Calculated properties

crystal  symmetry  case  experiment  functional  cell volume per atom [Å³ per atom]
Cd3ZnSe3Te  Cm  -1.5% uniaxial strain along [100]  -  PBEsol  27.9
tetragonal Ti₄Ag₃  I4/mmm  -  -  r2SCAN  17.1
trigonal Sr₃Ta₂TiO₉  P3̄m1  -2.4% uniaxial strain along [11-20]  -  mBEEF  12.7
scheelite-type KTcO4  I41/a  -0.8% biaxial strain in the (001) plane  unstrained KTcO4 (I41/a): volume 16.99 Å³/atom (diffraction)  rSCAN  16.4
CaLaGa2  Amm2  -  -  r2SCAN  27.3
cubic InTe  Fm3̄m  -3% uniaxial strain along [111]  unstrained InTe (Fm-3m): volume 29.22 Å³/atom (diffraction)  MS2  28.9
trigonal MgCd₅O₆  P31m  -  -  r2SCAN  15.6
Sc8Te3Se  Amm2  -  -  MACE-MPA-0 (machine-learned potential)  22.0
tetragonal Fe₃Pt  P4/mmm  -  Fe3Pt (Pm-3m): volume 12.97 Å³/atom (diffraction)  PET-OMat-S (machine-learned potential)  12.9
PaHfSe4  C2/m  -  -  r²SCAN+rVV10  28.4
tetragonal Zr₂Pd₃Ag  P4mm  -  -  HSEsol  17.0
orthorhombic Ba₂WO₅  Pnma  +2% uniaxial strain along [001]  -  PET-MAD-S 1.6 (machine-learned potential)  15.5
monoclinic ordered Ga₀.₅Al₁.₅NP  Pm  +4.5% uniaxial strain along [001]  -  MACE-MPA-0 (machine-learned potential)  15.3
Gd3Si2O8Br  Ima2  -  -  r2SCAN  14.2
orthorhombic ordered SnSe₀.₅S₀.₅  Pmn2₁  -  -  r²SCAN+rVV10  25.9
cubic ordered AlSb₀.₂₅As₀.₇₅  P4̄3m  -  -  r²SCAN+rVV10  24.3